Simulation summary

Be3Nb (R-3m) (compare: elements) was studied in GGA-PBEsol, where its volume in PBEsol equals 10.33 Å³ per atom and its formation energy in PBEsol equals -0.226 eV per atom.
Within GGA-PBEsol, In2Ni3Ca (P6/mmm) (compare: mixture) is found to have a volume in PBEsol of 17.06 Å³ per atom and a formation energy in PBEsol of -0.242 eV per atom.
Within GGA-PBEsol, KNaSi8 (P2/m) (compare: elements) is found to have a volume in PBEsol of 23.88 Å³ per atom and a formation energy in PBEsol of 0.027 eV per atom.
Al3NiZr2 (P63/mmc) (compare: mixture) was studied in GGA-PBEsol, where its volume in PBEsol equals 16.19 Å³ per atom, its formation energy in PBEsol equals -0.594 eV per atom and its largest moment on an atom in PBEsol equals 0.00 μB.
Within GGA-PBEsol, Bi2GeTe4 (R-3m) (compare: mixture) is found to have a volume in PBEsol of 31.33 Å³ per atom and a formation energy in PBEsol of -0.181 eV per atom. When it is measured, the volume is 29.61 Å³/atom (diffraction) and the formation enthalpy is -149.8 kJ/mol (298 K, EMF).
CrScC2 (P63/mmc) (compare: elements) was studied in GGA-PBEsol, where its volume in PBEsol equals 10.02 Å³ per atom, its formation energy in PBEsol equals -0.439 eV per atom and its largest moment on an atom in PBEsol equals 0.00 μB.
LuMg2Ga2 (I4/mmm) (compare: mixture) was studied in GGA-PBEsol, where its volume in PBEsol equals 20.25 Å³ per atom and its formation energy in PBEsol equals -0.307 eV per atom.
Within GGA-PBEsol, NaMnF4 (C2/m) (compare: structure) is found to have a volume in PBEsol of 13.19 Å³ per atom, a formation energy in PBEsol of -2.545 eV per atom and a largest moment on an atom in PBEsol of 3.10 μB. In the lab, NaMnF4 (P21/c) shows a volume of 12.78 Å³/atom (diffraction).